Simulation summary

compound; space group; case; functional; remark; result; lab value
Na2NdDyS4; P2/m, monoclinic; -; r2SCAN; 4f levels left out; "energy above the convex hull 6 meV/atom; density 4.24 g/cm3"; -
2H-tungsten telluride; P63/mmc, hexagonal; +2% uniaxial strain along [0001]; rev-vdW-DF2; -; "lowest q = 0 optical phonon frequency ν_opt (minus sign if imaginary) 19.56 cm-1; mean κ_lat (T = 300 K) 15.42 W/m-K; 300 K lattice thermal conductivity (LTC) transverse to the c axis 22.45 W/m-K; lattice thermal conductivity parallel to c (300 K) 1.373 W/m-K; average lattice thermal conductivity of the isotopically pure crystal at room temperature 15.87 W/m-K"; -
NiGaCr4Se8; F-43m, cubic; -; r2SCAN; -; "lattice vibrational free energy at 50 K 33 meV/atom; lattice vibrational free energy at 100 K 30 meV/atom; lattice vibrational free energy at 200 K 13 meV/atom; lattice vibrational free energy at 298 K -15 meV/atom; lattice vibrational free energy at 600 K -143 meV/atom; lattice vibrational free energy at 1000 K -372 meV/atom"; -
RbAgOsBr6; C2; -; r2SCAN+rVV10 shifted to the HSE06 gap; -; "direct optical absorption onset E_onset at 10 μm⁻¹ 1.97 eV; ideal solar cell efficiency for a 0.5 μm thick absorber with direct absorption only 30.0 %"; -
YFe2BSi; I4mm, tetragonal; -; HISS; -; calculated bandgap energy 0.0 eV; -
Ti2TaGe2; P4/mbm, tetragonal; -; Eliashberg theory (on r2SCAN's linear response, with PBEsol's spin-orbit correction); -; "γ (r2SCAN, with SOC correction if any) 6.18 mJ/(mol K²); superconducting transition temperature from anisotropic Eliashberg theory in r2SCAN, including any correction for spin-orbit coupling 0.0 K; r2SCAN electron-phonon coupling constant λ including any spin-orbit correction 0.24; isotropic Eliashberg Tc (r2SCAN, SOC-corrected where applicable) 0.0 K; product λ⟨ω²⟩ of EPC constant and mean square phonon frequency 151 meV²; logarithmic average phonon frequency ω_log in r2SCAN, including any spin-orbit correction 20.8 meV"; -
thiospinel CuFeCr4S8; -; -; r2SCAN; -; cell volume per atom 17 A^3/atom; volume = 17.36 Å³/atom (diffraction)
Sr3Fe2PdO9; P-3m1; -; r2SCAN+U; -; "volume magnetization μ0M 0.55 T; spin polarization P at the Fermi energy -51 %"; -
RhZn2Al; I4/mmm, tetragonal; -; r2SCAN; -; "real dielectric function ε1(633 nm) 3.4; imaginary dielectric function ε2(633 nm) 13"; -
Mg4Pd2Ga5; P2/m, monoclinic; -; r2SCAN; -; elastic constant C46 6.2 GPa; -
AgHgNpCl6; P312; -; r2SCAN+rVV10; -; "electron effective mass in the ab plane 0.52 m_e; effective electron mass in the c direction 0.40 m_e"; -
SrFe2C2; I4/mmm; -; r2SCAN; -; "CIE 1976 lightness 71; CIELAB a* 4; b* value 11; CIELAB chroma 11"; -
hexagonal perovskite Ba5Ta4O15; -; electron transport; r2SCAN with spin–orbit coupling; -; "Seebeck coefficient S at T = 600 K and doping concentration 1e+18 cm⁻³ -642 uV/K; Seebeck coefficient S at T = 600 K and doping concentration 1e+19 cm⁻³ -444 uV/K; Seebeck coefficient S at T = 600 K and doping concentration 1e+20 cm⁻³ -254 uV/K; Seebeck coefficient S at T = 600 K and doping concentration 1e+21 cm⁻³ -114 uV/K"; -
PbFCl-type EuOCl; P4/nmm; -; HSE06; -; calculated smallest valence-to-conduction band separation at the same k-point 2.58 eV; -
glassy ZrO2; -; iron interstitial defect, mean over sites; r2SCAN; "the same calculation in HSE06 failed its lab check; a learned potential made the glass"; "transition level ε(4+/3+) measured from the VBM 0.28 eV; transition level ε(3+/2+) measured from the VBM 1.43 eV; transition level ε(2+/+) measured from the VBM 2.65 eV; transition level ε(+/0) measured from the VBM 3.48 eV"; -
C20H18FeO; P21, monoclinic; -; r2SCAN+rVV10; -; "energy above the convex hull 252 meV/atom; cohesive energy Ec 5.07 eV atom⁻¹; density 1.53 g/cm3"; -